Calculations on ScPdGa in Pnma with DFT (r2SCAN) yield an absorption cross section per particle volume (C_abs/V) for a small sphere immersed in water, 400 to 700 nm of 20 μm²/μm³ and an absorption cross section per particle volume (C_abs/V) for a small sphere immersed in water, 700 to 1350 nm of 7.2 μm²/μm³.
With DFT (r2SCAN), we obtain for lithium substituting for arsenic (Li_As) in CdAs₂ in I4₁22 (1 of 16 replaced) a ΔE_sub of 1.05 eV.
Calculations on a random mixed crystal of Cu₂Cd₀.₅Zn₀.₅GeS₄ in Pmn2₁ with DFT (r2SCAN) yield an average volume per atom of 19.2 Å³ per atom.
Calculations on niobium substituting for tantalum (Nb_Ta) in TaSn₃S₇Se in P3m1 (1 of 4 replaced) with rev-vdW-DF2 yield a DOS near E_F (about ±0.4 eV) of 0.204 states/eV per atom.
With DFT (r2SCAN), we obtain for Cs4KReO6 in C2/m a theoretical bandgap energy of 2.63 eV.
Calculations on PdCu₂Au in I4/mmm with DFT (r2SCAN) yield an electronic DOS at the Fermi energy of 0.25 per eV per atom.
Calculations on Pb₇SSe₅Te in Cm with hybrid DFT (HSE06) yield a theoretical largest energy gap near the Fermi level of 0.812 eV and a theoretical E_LUMO − E_HOMO of 0.812 eV.
Calculations on Ag₂CdSiO₄ in I4̄ with DFT (r2SCAN) yield a maximum longitudinal piezoelectric stress coefficient of 0.43 C/m², a largest longitudinal piezoelectric charge coefficient of 10.4 pC/N, a maximum shear piezoelectric coefficient d of 27.9 pC/N, an absolute value of the hydrostatic piezoelectric modulus d_h of 0.0 pC/N, an effective g_33 along the optimum direction of 38.1 mV m/N and a maximum thickness-mode electromechanical coupling coefficient k_t² of 0.6 %.
With DFT (r2SCAN), we obtain for Y₅Cu₂Sb in I4/mcm a mean Bader basin volume V_Bader of Y of 19.5 Å3, a mean Bader basin volume V_Bader of Cu of 29.7 Å3 and a mean Bader basin volume V_Bader of Sb of 42.7 Å3.
With evGW0 from r2SCAN, we obtain for orthorhombic Sr2Ge in Pnma a minimum direct band gap (evGW0) of 0.99 eV.
Calculations on HfMnCrO₆ in P312 with MACE-MPA-0 (machine-learned potential) yield a Hill-averaged shear modulus G_H of 95.01 GPa, a polycrystalline Young's modulus (Hill) of 245.2 GPa, an elastic modulus C11 of 322.4 GPa, an elastic modulus C12 of 137.2 GPa, an elastic modulus C13 of 139.3 GPa and an elastic modulus C33 of 281.2 GPa.
With DFT (r2SCAN), we obtain for Sr₆RhCu₅As₆(303̄4) in P6̄2m a WF of 3.48 eV.
Calculations on CuAlHfS4 in Imma (at 600 K) with DFT (r2SCAN) yield an a-axis lattice thermal conductivity of a single 100 nm grain of 1.5 W/(m·K), a κ_L along b in a single 100 nm grain of 1.5 W/(m·K) and a c-axis lattice thermal conductivity of a single 100 nm grain of 1.1 W/(m·K).
With DFT (r2SCAN), we obtain for Ag₂Ga₁₃ in R3̄m an imaginary dielectric function ε_2 (interband only) at 3 eV of 16 and an imaginary dielectric function ε_2 (interband only) at 5 eV of 3.4.
Calculations on interstitial Se in BaB2Se4 in Cc with r2SCAN+rVV10 with HSE06 band edges yield a (2+/0) CTL above the VBM of 0.52 eV, a (2+/0) CTL below the CBM of 2.40 eV, a (-/2-) CTL above the VBM of 2.40 eV and a (-/2-) CTL below the CBM of 0.53 eV.
With DFT (r2SCAN), we obtain for RbPO2F2 in Pnma a ⟨q_Bader⟩(Rb) of 0.92 e, a ⟨q_Bader⟩(P) of 3.87 e, a ⟨q_Bader⟩(O) of -1.55 e and a ⟨q_Bader⟩(F) of -0.85 e.
Calculations on Y₄O in C2/c with r2SCAN+rVV10 yield an exfoliation energy per unit area of 120.1 meV Å⁻², a layer exfoliation energy (ΔE_exf) of 659 meV atom⁻¹ and an exfoliation energy for a more favorable stacking order of 121.1 meV Å⁻².
With DFT (r2SCAN), we obtain for a neutral carbon vacancy (V_C) in LaNiC₂ in Amm2 (C-rich) an unrelaxed defect formation energy of 2.17 eV and a Δμ_tot of 0.0 μ_B.
With optB88-vdW, we obtain for PtHg₂ in P4/mmm a formation enthalpy of -0.01 eV atom⁻¹. Experiment gives PtHg2 (P4/mmm) a formation enthalpy of -44.4 kJ/mol (quoted).
Calculations on YIr4In in F-43m with DFT (r2SCAN) yield an average volume per atom of 17.4 Å³ per atom.
Calculations on LiZn₂InS₄ in I4̄2m with r2SCAN shifted to the HSE06 gap yield a lowest photon energy with direct absorption coefficient α_dir ≥ 1 μm⁻¹ of 3.25 eV, a theoretical optical absorption onset relative to E_g of 0.02 eV, a lowest photon energy with direct absorption coefficient α_dir ≥ 10 μm⁻¹ of 4.06 eV, a direct absorption coefficient at 589 nm of 0.00 per μm and an ideal solar cell efficiency for a 0.5 μm thick absorber with direct absorption only of 2.5 %.
With r2SCAN+DMFT at 600 K, we obtain for NaLaV₂O₅F in Pmma (double counting: following, bands: r2scan, kelvin: 600) a proportion of states on the magnetic ions at the poorer edge of the DMFT band gap, defined as 0 if the gap is absent or set by a broad band of 0.00 %.
With PET-OMat-S (machine-learned potential), we obtain for Mg₃La₃Pt₂Ni in P6̄2m a lowest q = 0 optical phonon frequency ν_opt (minus sign if imaginary) of 66.60 cm-1.
With DFT (r2SCAN), we obtain for AgPtGaO₄ in Imma a formation enthalpy of -1.03 eV atom⁻¹.
With DFT (r2SCAN), we obtain for CaTeO₄ in Pbcn a pressure shift rate of the highest-frequency vibrational mode of 5.5 cm-1/GPa, a Grüneisen constant of the highest-frequency vibration of 0.63, a minimum mode Grüneisen parameter γ_min (ω ≥ 50 cm-1) of -1.2 and a bulk modulus of 92 GPa.
Calculations on the (111) face of michenerite (BiPdTe) (top layer half a layer of Bi, then Te and, on the other side, top layer half a layer of Bi, then 3 Te) with r2SCAN+rVV10 yield an average surface energy of 0.89 J/m^2 and a tensile surface stress averaged over both faces and all in-plane directions of 1.0 N/m.
Calculations on Cu₂ZnSiS₄ in Pmn2₁ with DFT (r2SCAN) yield a NLO coefficient d_powder of 4.66 pm/V, a maximum second-order NLO coefficient d for co-polarized fundamental and SH waves of 9.25 pm/V and a Miller's delta of 0.025 pm/V.
With DFT (r2SCAN), we obtain for Mg₅CdO₆ in C2/m a rigidity modulus of 108 GPa and a tensile modulus of 265 GPa.
With r2SCAN+rVV10, we obtain for CoSc₇Br₁₂ in R3̄ an EFG tensor eigenvalue V_zz for Co of -1.70 ×10²¹ V/m², an asymmetry parameter of the electric field gradient at Co of 0.00, a size of the Co NMR quadrupolar coupling C_Q of 17.3 MHz and a highest nuclear quadrupole resonance frequency of cobalt of 3.71 MHz.
Calculations on AgWO3 in Pm-3m with DFT (r2SCAN) yield a magnetic moment of 0.00 Bohr magnetons per atom.
With r2SCAN+D3(BJ), we obtain for K₂NaLiSSe in Pmm2 (-0.5% biaxial strain parallel to (100)) a static relative permittivity of 8.5.
With DFT (r2SCAN), we obtain for TbNiGe in Pnma an incompressibility of 111 GPa.